First-principles data

Crystal & Space group & Method & Atomic volume [Å3/atom] & experimental value \\
\hline
ordered Cd0.75Zn0.25S & R-3m, No. 166 & PBEsol+D3 & 18 & - \\
TbMgSn & I4/mmm & r²SCAN & 26 & - \\
Al2Ga2Ca2Sr & R-3m, No. 166 & r²SCAN & 26 & - \\
silver aluminum telluride & P42/m, No. 84 & vdW-DF3-opt1 & 33 & AgAlTe2 (I-42d): volume 29.31 Å³/atom (diffraction) \\
Cs2C2 & P-62m & r²SCAN & 32 & - \\
Mo2VTi2 & I4/mmm, No. 139 & r2SCAN+rVV10 & 15 & - \\
SrCrMoO6 & Cm & MACE-MPA-0 (machine-learned potential) & 18 & - \\
GaNa6As3 & P-1, No. 2 & r²SCAN & 24 & - \\